{"formula": "orthorhombic Fe3InSnPb", "sg": "Amm2, No. 38", "xc": "DFT (r2SCAN)", "volume [Å³ per atom]": 19.1}
{"formula": "orthorhombic GdLuS3", "sg": "Cmcm, No. 63", "xc": "DFT (r2SCAN)", "volume [Å³ per atom]": 22.3}
{"formula": "trigonal InAl3AsSb3", "sg": "P3m1, No. 156", "xc": "SCAN+rVV10", "volume [Å³ per atom]": 28.9}
{"formula": "tetragonal BaLaFe2O6", "sg": "P4/mmm, No. 123", "xc": "PET-OMat-S (machine-learned potential)", "volume [Å³ per atom]": 12.6}
{"formula": "monoclinic Pd7Al3", "sg": "C2/m, No. 12", "xc": "hybrid DFT (HSE06)", "volume [Å³ per atom]": 14.4}
{"formula": "orthorhombic Li2Pt2Ga", "sg": "Immm, No. 71", "xc": "DFT (r2SCAN)", "volume [Å³ per atom]": 15.7}
{"formula": "triclinic MgZn4Cd3S2Se2Te4", "sg": "P1, No. 1", "xc": "DFT (PBEsol)", "volume [Å³ per atom]": 26.6}
{"formula": "triclinic C14H9Fe2O7PS2", "sg": "P-1, No. 2", "xc": "r2SCAN+rVV10", "volume [Å³ per atom]": 12.2}
{"formula": "CdHfN2", "sg": "P3m1", "xc": "DFT (PBEsol)", "volume [Å³ per atom]": 13.4}
{"formula": "Ti2CoS3", "sg": "P6322", "xc": "DFT (PBEsol)", "remark": "not the ground state", "volume [Å³ per atom]": 14.1}
{"formula": "orthorhombic Yb5Si4", "sg": "Pnma, No. 62", "xc": "DFT (r2SCAN)", "volume [Å³ per atom]": 23.2, "experimental value": "volume 22.97 Å³/atom (293 K, diffraction)"}
{"formula": "monoclinic CuSn2As3", "sg": "Cc, No. 9", "xc": "DFT (r2SCAN)", "volume [Å³ per atom]": 25.6}